Simulation summary

monoclinic Nb₂Se₃(101̄)/tetragonal AgGaSe₂(110) interface by r2SCAN+rVV10 => shortest distance across 3.10 Å, interface dipole 0.13 eV
anti-ThCr2Si2-type BiDy₂O₂ by DFT-r2SCAN => width of hyperbolic range 1.98 eV, mean interband ε2 from 800 to 2500 nm 1.9
bixbyite In2O3 (Ia-3), In vacancy by DFT-HSE06 (remark: shallow levels aren't counted) => lowest stable charge -3 e
GaNiZn (Amm2, no. 38) by DFT-r2SCAN => field gradient Vzz (Ni) -3.11 ×10²¹ V/m², field gradient's asymmetry (Ni) 0.14, quadrupole coupling size (Ni) 12.2 MHz, highest NQR line (Ni) 6.11 MHz
Ge₄NiPt₃Sr₂ (P4̄m2, no. 115) by DFT-r2SCAN => calculated band gap 0.00 eV
MgSe₄Zn₃ (I4̄2m, no. 121) by DFT-r2SCAN => mean linear thermal expansion (100 K) 3.3 ppm/K, mean linear thermal expansion (200 K) 6.5 ppm/K, mean linear thermal expansion (300 K) 7.4 ppm/K, mean linear thermal expansion (400 K) 7.7 ppm/K, mean linear thermal expansion (500 K) 7.9 ppm/K, mean linear thermal expansion (700 K) 8.0 ppm/K
GeLaORh (P4/nmm, no. 129) by DFT-r2SCAN => density of states within about 0.2 eV of the Fermi level 0.255 states/eV per atom
CaLu₂O₄ (Pnma, no. 62), electrons in the conduction band by r2SCAN+SOC => Seebeck coefficient at 300 K (doping 1e+18 per cm³) -472 μV/K, Seebeck coefficient at 300 K (doping 1e+19 per cm³) -278 μV/K, Seebeck coefficient at 300 K (doping 1e+20 per cm³) -110 μV/K, Seebeck coefficient at 300 K (doping 1e+21 per cm³) -27 μV/K
Mg2SnS4 (Pnma), Mg on Sn's site, in the growth that favours it most by r2SCAN with HSE06 band edges (remark: further charges may be stable) => formation energy with Fermi level at valence band top (charge +3) 0.30 eV, formation energy with Fermi level at valence band top (charge +2) 0.35 eV, formation energy with Fermi level at valence band top (charge +1) 1.75 eV, formation energy with Fermi level at valence band top (charge 0) 2.56 eV, formation energy with Fermi level at valence band top (charge -1) 3.55 eV, formation energy with Fermi level at valence band top (charge -2) 4.92 eV
YIrGa4 (Pmma) by DFT-r2SCAN => permittivity at 633 nm (ε1) 7.3, permittivity at 633 nm (ε2) 32
Rb2PtF6 (P-3m1) by DFT-r2SCAN => energy above hull 0.0 meV/atom, cohesive energy 3.77 eV/atom, density 5.45 g/cm³, formation energy with spin-orbit coupling -2.407 eV/atom
orthorhombic LaScO3 (Pnma), Zr on La's site by r2SCAN with HSE06 band edges => unpaired electrons (charge +1) 0.00, unpaired electrons (charge 0) 1
iron platinum (Pmma, no. 51) by DFT-r2SCAN => elastic constant (C11) 343 GPa, elastic constant (C12) 124 GPa, elastic constant (C13) 141 GPa, elastic constant (C22) 415 GPa, elastic constant (C23) 143 GPa, elastic constant (C33) 345 GPa
Ag₂F₈Pt (C2/m, no. 12) by DFT-r2SCAN => mean spins with what they induce (Ag) 1 μB
mercury(II) telluride (P4₂/mnm, no. 136) by PBEsol+D3(BJ) (remark: without LO-TO splitting) => highest zone-center phonon 152 cm-1 [lab value: HgTe (zinc blende, F-43m): highest zone-centre phonon = 116 cm⁻¹ (film, 1.5 K, resonant Raman scattering)]
CaSi₂SrZn₂ (P3̄m1, no. 164) by PET-OMat-S (machine-learned potential) => formation energy -0.44 eV/atom